{"compound": "trigonal In2B4PSb5", "space_group": "#156", "system": "+1.5% (0001) biaxial strain, out-of-plane dimension fixed", "method": "r2SCAN+rVV10", "average DOS within approximately ±0.4 eV of the Fermi level [states/eV per atom]": 0.316, "half-trace of the in-plane stress tensor (compression negative) [GPa]": 2.645}
{"compound": "Cu2Sb-type manganese aluminum germanide", "space_group": "#129", "measured": "ordered moment 1.4 μB (powder, for Mn, neutron diffraction)", "method": "GGA-PBEsol", "average DOS within approximately ±0.4 eV of the Fermi level [states/eV per atom]": 0.566, "spin polarisation near the Fermi level [%]": -39.47, "maximum local spin moment [Bohr magnetons]": 1.803}